KAg2SbBr6 (R3) | r2SCAN+rVV10 shifted to the HSE06 gap | photon energy at which the direct absorption coefficient reaches 1 μm⁻¹ 3.45 eV | theoretical E_onset − Eg 0.20 eV | photon energy at which the direct absorption coefficient reaches 10 μm⁻¹ 3.75 eV | direct-transition absorption coefficient α(589 nm) 0.00 per μm | η_max of an ideal 0.5 μm thick solar cell (direct transitions only) 1.7 %
HfRhPdAu (Pmmm) | DFT-r2SCAN | reflectivity (450 nm) 64 % | reflectivity (550 nm) 61 % | reflectivity (633 nm) 58 % | reflectivity (650 nm) 57 %
α-rubidium telluride | r2SCAN+rVV10 | shortest Rb–Te bond length 3.54 Å
CaY5N6 (C2/m) | DFT-r2SCAN | shortest Y–N bond length 2.38 Å | shortest Ca–N bond length 2.52 Å
SrIrPdGaSn (P4/nmm) | DFT-r2SCAN | DOS at EF with SOC 0.46 per eV per atom
Fe5B3 (I4/mcm), double counting: fixed, bands: r2scan, kelvin: 600 | r2SCAN+DMFT at 600 K with a fixed double counting, paramagnetic | DMFT gap in the paramagnetic phase 0.0 eV | largest long-time local moment (z component, paramagnetic DMFT) 0.86 μ_B | largest single-axis instantaneous local moment from dynamical mean-field theory 1.93 μ_B
La2W2Si2C (C2/m) | DFT-r2SCAN | shear elastic modulus 68.0 GPa | modulus of elasticity 172 GPa | transverse contraction ratio 0.27 | calculated density 8.69 g/cc | bulk modulus B 119 GPa | Ranganathan–Ostoja-Starzewski anisotropy index 0.71
I-43d bismuth germanate (100) on top of Fm-3m rubidium oxide (100) | r2SCAN+rVV10 with HSE06 band edges | valence band offset of the film with respect to the substrate -2.15 eV | conduction band offset of the film with respect to the substrate -0.317 eV
VPdB (Cmcm) | DFT-r2SCAN | modulus of the palladium nuclear quadrupole coupling e²Qq/h 60.8 MHz | Pd NQR frequency ν_NQR (highest line) 18.2 MHz | principal EFG component Vzz at the B site 0.16 ×10²¹ V/m² | asymmetry parameter of the electric field gradient at B 0.68 | modulus of the boron nuclear quadrupole coupling e²Qq/h 0.152 MHz | B NQR frequency ν_NQR (highest line) 0.082 MHz
K3SrCaY3Mn4O16 (P21) | DFT-r2SCAN | V/N 12.4 Å3/atom
B1 potassium chloride | DFT-PBEsol | V/N 30.4 Å3/atom [observed: volume 31.15 Å³/atom (diffraction)]
Ba2OF2 (P42/mcm) | r2SCAN shifted to the HSE06 gap | no(589 nm) 1.68 | refractive index at 589 nm for light polarized along c 1.71